Measured properties

Task: give the experimental result for C3H5Cl5NNb (Pna21, 60 atoms per cell, 293 K, diffraction structure refinement).
Answer: unit cell volume 1090 Å³

Task: give the experimental result for CdSe2O5 (C2/c, 32 atoms per cell, 298 K, diffraction).
Answer: unit cell volume 476 Å³